{"compound": "CuMoO4-III", "system": "substitutional Sb on the Cu site (SbCu), sublattice concentration 1/4", "method": "BEEF-vdW", "remark": "not the ground state", "net spin moment of the cell [μB]": 0.001, "largest spin moment on one atom [μB]": 0.000}
{"compound": "Ca2MgTeO6", "space_group": "P21/c", "method": "PBEsol", "density [g/cm³]": 4.67, "energy above competing phases [meV/atom]": -16}
{"compound": "TiV4Al5", "space_group": "P4/mmm", "method": "r2SCAN", "states at the Fermi level [per eV per atom]": 0.49}
{"compound": "As2BaFeRu", "space_group": "I-4m2", "method": "HSE06", "calculated band gap [eV]": 0.00}
{"compound": "Ir15Mo5Os4", "space_group": "P-3m1", "method": "r2SCAN", "density [g/cm³]": 19.92, "energy above competing phases [meV/atom]": 13, "cohesive energy [eV/atom]": 7.27, "states at Fermi level [per eV per atom]": 0.56}
{"compound": "La4SbAsS2", "space_group": "P2/m", "method": "r2SCAN+rVV10", "remark": "metallic, and in good metals electrons carry most of the heat", "bulk over shear modulus": 1.77, "longitudinal sound speed [km/s]": 4.66, "transverse sound speed [km/s]": 2.65, "mean sound speed [km/s]": 2.94, "Debye temperature [K]": 287, "minimum lattice thermal conductivity [W/(m K)]": 0.59}
{"compound": "CuNbTi2", "space_group": "Fm-3m", "system": "in the Ti2NbPd lattice", "method": "optB86b-vdW", "density of states within about 0.2 eV of the Fermi level [states/eV per atom]": 0.981, "mean Fermi velocity [10⁵ m/s]": 2.609}
{"compound": "Ir2Mg3Pd", "space_group": "Cmmm", "method": "HSE06", "calculated band gap [eV]": 0.00}
{"compound": "NiO6RhSr2", "space_group": "I4/m", "method": "r2SCAN+U", "electrons per atom (filled shells, Ni 3d)": 8.1, "band centre from the valence band top (filled shells, Ni 3d) [eV]": -2.90, "electrons per atom (filled shells, Rh 4d)": 6.5, "band centre from the valence band top (filled shells, Rh 4d) [eV]": -4.83, "electrons per atom (filled shells, O 2p)": 5.0, "band centre from the valence band top (filled shells, O 2p) [eV]": -2.30}
{"compound": "monoclinic HfO2", "space_group": "P21/c", "system": "substitutional S on the O site complexed with substitutional Mg on the Hf site (SO–MgHf)", "method": "HSE06", "remark": "Mg_Hf–S_O(+6) may not be converged; the host may rearrange around Mg_Hf(+2); S_O(+8) may not be converged", "binding energy (positive if they attract) (Fermi level at the host's own trapped hole's level) [eV]": 2.42}
{"compound": "GeRb2S3", "space_group": "C2/m", "method": "HSE06, with r2SCAN's spin-orbit correction", "calculated band gap in the cell [eV]": 3.39}
{"compound": "HfPdCuAl", "space_group": "P-6m2", "method": "r2SCAN", "wavelength (dip in reflectance) [nm]": 410, "reflectance (dip in reflectance) [%]": 41}
{"compound": "TlUOBr4", "space_group": "C2/m", "method": "r2SCAN+rVV10", "largest spin moment within a sphere [μB]": 0.94}
{"compound": "As3Si3Ti10", "space_group": "P-62m", "method": "r2SCAN", "wavelength (dip in reflectance) [nm]": 610, "reflectance (dip in reflectance) [%]": 49}
{"compound": "SbSe2SiY4", "space_group": "P2/m", "method": "r2SCAN+rVV10", "mean Bader charge (Y) [e]": 1.74, "mean Bader charge (Si) [e]": -2.14, "mean Bader charge (Sb) [e]": -1.79, "mean Bader charge (Se) [e]": -1.52}
{"compound": "chalcopyrite MgGeAs2 (110)/chalcopyrite MgGeP2 (110)", "method": "r2SCAN+rVV10", "remark": "not checked against measurements", "valence offset (film less substrate) [eV]": 0.40, "conduction offset (film less substrate) [eV]": -0.07}
{"compound": "La4Nb6O19", "space_group": "I222", "method": "r2SCAN", "density [g/cm³]": 6.20, "energy above competing phases [meV/atom]": 86, "cohesive energy [eV/atom]": 6.93}
{"compound": "AuMn5", "space_group": "Cmmm", "method": "r2SCAN", "volume [Å³/atom]": 15.3}
{"compound": "F6LiTlZr", "space_group": "P312", "system": "in the LiTlTiF6 lattice", "method": "PBEsol", "lowest optical phonon at the zone centre (negative if imaginary) [cm⁻¹]": 56.50}
{"compound": "Hg3Li5", "space_group": "Cmmm", "method": "r2SCAN", "unscreened plasma energy of free electrons [eV]": 6.49, "least unscreened plasma energy over polarisations [eV]": 6.40, "lowest plasmon [eV]": 7.10, "plasmonic quality −ε1/ε2 at 633 nm": 1.9, "sunlight absorbed by an opaque piece [%]": 16, "daylight through a 10 nm film [%]": 33}
{"compound": "rhombohedral BS", "system": "T = 600 K", "method": "r2SCAN+rVV10", "median free path (heat carriers) [nm]": 100, "median speed (heat carriers) [km/s]": 5.4, "median lifetime (heat carriers) [ps]": 16}
{"compound": "Cr2O6SnSr", "space_group": "R3", "system": "T = 600 K", "method": "r2SCAN+U", "frequency below which heat is carried in 100 nm grains (50%) [cm-1]": 75, "frequency below which heat is carried in 100 nm grains (90%) [cm-1]": 216}
{"compound": "Cs3Na2CuAs2", "space_group": "P63/mmc", "method": "r2SCAN+rVV10", "quadrupole coupling size (Cu) [MHz]": 59.3, "highest NQR line (Cu) [MHz]": 29.7, "field gradient Vzz (As) [×10²¹ V/m²]": -3.00, "field gradient's asymmetry (As)": 0.00, "quadrupole coupling size (As) [MHz]": 22.6, "highest NQR line (As) [MHz]": 11.3}
{"compound": "La2NiPtSi2", "space_group": "Pc", "method": "HSE06", "formation energy [eV/atom]": -1.01}
{"compound": "CoLaRu", "space_group": "Imma", "method": "r2SCAN", "electrons per atom (filled shells, Ru 4d)": 7.3, "band centre from the Fermi level (filled shells, Ru 4d) [eV]": -2.30}
{"compound": "Ag7ZnCr8Hf8S32", "space_group": "Fmm2", "method": "r2SCAN", "formation energy [eV/atom]": -1.20}
{"compound": "Cu2In2S3Se (110) surface", "space_group": "C2", "system": "top layer Cu, then S, from the bulk band edges", "method": "HSE06", "surface electron affinity [eV]": 4.84}
{"compound": "Hf3Ni7Si4", "space_group": "C2/m", "method": "r2SCAN", "permittivity at 633 nm (ε1)": 2.2, "permittivity at 633 nm (ε2)": 21}
{"compound": "BaNbO8P2", "space_group": "C2/m", "system": "ε_[100] = +1.5%, uniaxial", "method": "PBEsol", "remark": "doubtful: a missing or small moment may come from starting with too little spin, or none", "density of states within about 0.4 eV of the Fermi level [states/eV per atom]": 0.521}
{"compound": "AgBaF6Sc", "space_group": "P-31c", "method": "r2SCAN", "electrons per atom (filled shells, Ag 4d)": 10, "band centre from the valence band top (filled shells, Ag 4d) [eV]": -0.59, "electrons per atom (filled shells, Ba 5p)": 5.9, "band centre from the valence band top (filled shells, Ba 5p) [eV]": -10.75, "electrons per atom (filled shells, Sc 3d)": 1.0, "band centre from the valence band top (filled shells, Sc 3d) [eV]": -4.28}
{"compound": "Cs3SbSe3", "space_group": "P213", "method": "r2SCAN+rVV10", "volume [Å³/atom]": 41.8, "experiment": "volume 42.44 Å³/atom (diffraction)"}
{"compound": "FrNiBr3", "space_group": "P63/mmc", "method": "r2SCAN+U+rVV10", "nearest neighbours (Ni–Br) [Å]": 2.57, "nearest neighbours (Fr–Br) [Å]": 3.78}